crystal, space group, system, method, result, measured
CsLiCN2, P2/c, interstitial H, r2SCAN with HSE06 band edges, transition level above valence band (+1/-1) 2.23 eV; transition level below conduction band (+1/-1) 1.78 eV, -
In2Ni3Sr, "P6/mmm, no. 191", -, r²SCAN, colour CIELAB (L*) 72; colour CIELAB (a*) 11; colour CIELAB (b*) 3; colour CIELAB (C*) 12, -
Ni5Ge, "C2/m, no. 12", -, r²SCAN, volume 10.9 Å³/atom, -
CdTlRbSe2, "C2/m, no. 12", -, r2SCAN+rVV10, nearest neighbours (Cd–Se) 2.66 Å; nearest neighbours (Tl–Se) 2.97 Å; nearest neighbours (Rb–Se) 3.44 Å, -
Ru2Pt3, R-3m, -, r²SCAN, lattice constant a 2.724 Å; lattice constant c 34.07 Å; density 17.91 g/cm³; mean distance to the nearest neighbour 2.666 Å; shortest distance from Pt to its first shell of neighbours 2.724 Å; longest distance from Pt to its first shell of neighbours 2.855 Å, -
Sc4AgAuHgAl, C2/m, -, r²SCAN, density 7.342 g/cm³; mean distance to the nearest neighbour 2.876 Å; lattice constant a 16.27 Å; lattice constant b 4.826 Å; lattice constant c 8.336 Å; β of the conventional cell 100.0 °, -
AlSb(110) with a SiO2(100) [P4_12_12] overlayer, -, -, r2SCAN+rVV10, shortest distance across 1.72 Å, -
perovskite RuYO3, -, -, r²SCAN, energy above hull 76 meV/atom; cohesive energy 6.23 eV/atom; density 6.91 g/cm³, -
PbTe, P63/mmc, -1% uniaxial strain along [0001], HSE06, volume 35.1 Å³/atom, unstrained PbTe (Fm-3m): volume 29.18 Å³/atom (diffraction)
Sr4SeS3, "C2/m, no. 12", "Co_Sr, lattice site 4i, frac. coords [0.37, 0, 0.13]", HSE06, transition level above valence band (+3/0) 0.19 eV; transition level below conduction band (+3/0) 3.08 eV; transition level above valence band (0/-1) 2.23 eV; transition level below conduction band (0/-1) 1.04 eV, -
V3Cu2AgSr2O12, "I4_1/a, no. 88", -, r²SCAN, volume 12.7 Å³/atom, -
SnTl2ClF5, "I4mm, no. 107", -, r2SCAN+rVV10, field gradient Vzz (Tl) -7.36 ×10²¹ V/m²; field gradient's asymmetry (Tl) 0.07; field gradient Vzz (Sn) -0.87 ×10²¹ V/m²; field gradient's asymmetry (Sn) 0.00; field gradient Vzz (Cl) 13.4 ×10²¹ V/m²; field gradient's asymmetry (Cl) 0.00, -
VZrBr6, "P-31m, no. 162", under 3 GPa, HISS, largest spin moment on one atom 2.583 μB, -
CuKSe3, "C2/c, no. 15", -, r2SCAN+rVV10, reflectance (450 nm) 27 %; reflectance (550 nm) 28 %; reflectance (633 nm) 34 %; reflectance (650 nm) 35 %, -
HgCo(SeCN)4, I-4, -, r²SCAN, bulk over shear modulus 2.35; longitudinal sound speed 2.05 km/s; transverse sound speed 1.07 km/s; mean sound speed 1.19 km/s; Debye temperature 127 K; minimum lattice thermal conductivity 0.30 W/(m K), -
NiNbC, "P4/mmm, no. 123", -, PBEsol, formation energy -0.36 eV/atom, -